DFT results

crystal & symmetry & case & experiment & functional & remark & result \\
\hline
LiPdPtGa & I$\bar{4}$m2 & - & - & r2SCAN meta-GGA & - & abs. cross section per particle volume (small sphere in water, 400–700 nm) 22 μm²/μm³; abs. cross section per particle volume (small sphere in water, 700–1350 nm) 4.3 μm²/μm³ \\
Zr6FeSb2 & P-62m & (11-20) surface, ending in Zr over 2 Zr & - & r2SCAN meta-GGA & - & WF 3.47 eV \\
c-boron nitride & - & -1% uniaxial strain along [001] & BN (hexagonal (layered), P63/mmc): smallest direct gap = 6.42 eV (film, 300 K, photocurrent excitation spectroscopy) & DFT (PBEsol) & - & calculated minimum direct band gap 8.686 eV \\
NiPtAl & I4mm & - & - & r2SCAN meta-GGA & - & calculated band-gap energy (incl. SOC) 0.00 eV \\
hexagonal rhenium diboride & - & - & C33 = 1023 GPa (hexagonal ReB2 type, 295 K, resonant ultrasound spectroscopy), C44 = 269 GPa (hexagonal ReB2 type, 295 K, resonant ultrasound spectroscopy), C66 = 241 GPa (hexagonal ReB2 type, 295 K, resonant ultrasound spectroscopy) & optB86b-vdW & - & elastic constant C$_{33}$ 1018 GPa; elastic constant C$_{44}$ 261 GPa; elastic constant C$_{66}$ 240 GPa \\
MgCu$_{2}$SiS$_{4}$ & I$\bar{4}$2m & - & - & PET-OMat-S (machine-learned potential) & - & elastic constant C$_{44}$ 41.10 GPa; isotropic Poisson ratio (VRH) 0.327; v$_{L}$ (polycrystal) 5.844 km/s; polycrystalline transverse sound velocity 2.962 km/s; Debye characteristic temperature from elastic data 370.9 K \\
Bi$_{2}$ScAlO$_{6}$ & R$\bar{3}$ & - & - & PET-OMat-S (machine-learned potential) & - & VRH shear modulus G 76.67 GPa; Young's modulus (Voigt–Reuss–Hill average) 190.1 GPa; elastic constant C$_{11}$ 252.3 GPa; elastic constant C$_{12}$ 85.07 GPa; elastic constant C$_{13}$ 53.33 GPa; elastic constant C$_{33}$ 216.8 GPa \\
NiTe$_{2}$ (0001) (P$\bar{3}$m1) grown on SrGa$_{2}$Te$_{4}$ (010) (Cccm) & - & - & - & r²SCAN+rVV10 & this method failed a lab check: work of separation & ideal work of separation 0.387 J/m² \\